When Sr3Fe2VO9 (P-3m1, #164) is calculated with r2SCAN+U, the electrons per atom (filled shells, Fe 3d) is 5.6, the band centre from the Fermi level (filled shells, Fe 3d) is -6.14 eV, the electrons per atom (filled shells, V 3d) is 2.8, the band centre from the Fermi level (filled shells, V 3d) is -4.50 eV, the electrons per atom (filled shells, O 2p) is 5.1 and the band centre from the Fermi level (filled shells, O 2p) is -2.95 eV.
We ran r2SCAN shifted to the HSE06 gap on ordered Cs0.5Rb0.375Na0.125F (R-3m, #166) and found that its refractive index at long wavelengths is 1.48, its electronic permittivity is 2.20, its refractive index at 589 nm is 1.49, its birefringence at long wavelengths is 0.004, its birefringence at 589 nm is 0.004 and its Abbe number is 80.
When K5U2Cl12 (C2/m) is calculated with r2SCAN+U, the plasma frequency is 0.09 eV, the rms Fermi velocity is 0.10 ×10⁵ m/s, the resistivity times mean free path is 625 ×10⁻¹⁶ Ω m², the lowest plasma frequency is 0.05 eV, the highest plasma frequency is 0.13 eV and the resistivity times mean free path along best axis is 321 ×10⁻¹⁶ Ω m².
When CaThV2O8 (I-4, #82) is calculated with PBEsol, the shear modulus is 50 GPa and the Young's modulus is 132 GPa.
When Li2Cr(CO3)(PO4) (P21, #4) is calculated with r2SCAN+U, the distance to the next valence band of its spin is 0.01 eV.
When EuTiSbO6 (P312, #149) is calculated with r2SCAN, the electrons per atom (filled shells, Eu 5d) is 1.0, the band centre from the valence band top (filled shells, Eu 5d) is -2.73 eV, the electrons per atom (filled shells, Eu 4f) is 6.2, the band centre from the valence band top (filled shells, Eu 4f) is -0.90 eV, the electrons per atom (filled shells, Ti 3d) is 1.9 and the band centre from the valence band top (filled shells, Ti 3d) is -2.97 eV.
We ran r2SCAN on Sr2CuTeO6 (I4/m) and found that its volume is 12.6 Å³ per atom. Experiment gives it a volume of 12.49 Å³/atom (diffraction).
When a neutral vacant silicon site in Sc2FeSi2 (C2/m, #12) (Wyckoff 4i, x = 0.36, y = 0, z = 0.43, silicon-rich growth) is calculated with r2SCAN, the unrelaxed formation energy is 3.46 eV and the change of net moment is 0.5 μB.
We ran r2SCAN+rVV10 on Tl2CdGeTe4 (I-42m, #121) and found that its distance to the next valence band is 0.51 eV.
We ran HSE06 on NaTi2Cl6 (C2/m) and found that its calculated least direct gap is 1.02 eV.
We ran HSE06 on chlorine in an interstitial position in glassy Ge–O (33.3 at.% Ge and 66.7 at.% O) (avg. over sites) (remark: this method failed its lab check; a learned potential made the glass) and found that its effective correlation energy U (charge 0) is 0.06 eV.
We ran r2SCAN+rVV10 with HSE06 band edges on a vacant lithium site in Li2In2SiSe6 (Cc, #9) (under growth conditions most conducive to the defect, on the 4a site at (0, 0.1, 0)) (remark: further charges may be stable) and found that its formation energy with Fermi level at valence band top (charge 0) is 0.94 eV and its formation energy with Fermi level at valence band top (charge -1) is 1.55 eV.
We ran r2SCAN on SrGaAsTe (Cmc21, #36) and found that its largest coupling of a longitudinal thickness vibration is 5.4 %, its largest longitudinal piezoelectric strain coefficient is 15.3 pC/N, its largest longitudinal piezoelectric stress coefficient is 0.62 C/m², its largest transverse coefficient e31,f of a clamped film is 0.34 C/m², its largest longitudinal piezoelectric voltage coefficient is 101.0 mV m/N and its largest harvesting figure e31,f²/ε is 0.8 GPa.
When SrMg2O3 (Immm, #71) is calculated with r2SCAN+D4 (remark: without LO-TO splitting), the top optical phonon is 570 cm⁻¹.
We ran r2SCAN on CaCu2VS4 (I-42m, #121) (at 3 GPa) and found that its reflectance at 589 nm is 33.55 %, its refractive index at 589 nm is 3.474, its extinction coefficient at 589 nm is 0.946, its refractive index at 193 nm is 1.674 and its extinction coefficient at 193 nm is 1.196.
When Rb2AmO4 (I4/mmm, #139) is calculated with r2SCAN, the distance to the next valence band of its spin is 0.14 eV.